Calculated properties

orthorhombic NbB(010)/tetragonal InGaAs2(100) [zincblende (110)] interface, lattice match 2 | r²SCAN+rVV10 (remark: this method failed a lab check: work of separation) | ideal work of separation (W_sep) 2.95 J/m^2
Rb2PdCl4 [P4/mmm, no. 123] | r²SCAN+rVV10 | Pd–Cl nearest-neighbor distance 2.32 angstrom | Rb–Cl nearest-neighbor distance 3.32 angstrom
Ni4Co2AuIn3 [Pm], +0.75% biaxial strain in the (001) plane | PBEsol+DMFT | maximum long-time d-shell magnetic moment in the paramagnetic phase 1.676 μ_B | largest instantaneous d-shell moment m_inst 1.891 μ_B
C6H4N4O2Zn [P212121, no. 19] | r²SCAN+rVV10 shifted to the HSE06 gap | direct absorption edge (α = 1 μm⁻¹) 4.38 eV | calculated absorption onset energy minus bandgap 0.09 eV | direct absorption edge (α = 10 μm⁻¹) 4.57 eV | α at 589 nm (direct transitions only) 0.00 per μm | ideal PCE at 0.5 μm absorber thickness (direct transitions only) 0.0 %
LaScGa2Al2 [P-3m1, no. 164] | DFT-r2SCAN | mean net atomic charge of La from Bader analysis 1.24 e | mean net atomic charge of Sc from Bader analysis 1.37 e | mean net atomic charge of Ga from Bader analysis -1.85 e | mean net atomic charge of Al from Bader analysis 0.55 e
C13H12F2N2O4 [Pc, no. 7] | r²SCAN+rVV10 shifted to the HSE06 gap | principal refractive index at 589 nm (22° from a) 1.51 | refractive index n along [010] at λ = 589 nm 1.90 | refractive index at 589 nm at 24° to the c axis 1.91
Ti3V2O9 [C2/c, no. 15], (20-1) facet, O termination above TiO, O and V2O, from the bulk band edges | DFT-HSE06 | valence band maximum below the vacuum level 6.78 eV
InOF [Fddd, no. 70] | DFT-r2SCAN | volume per atom 12.6 Å³/atom [observed: volume = 12.48 Å³/atom (diffraction)]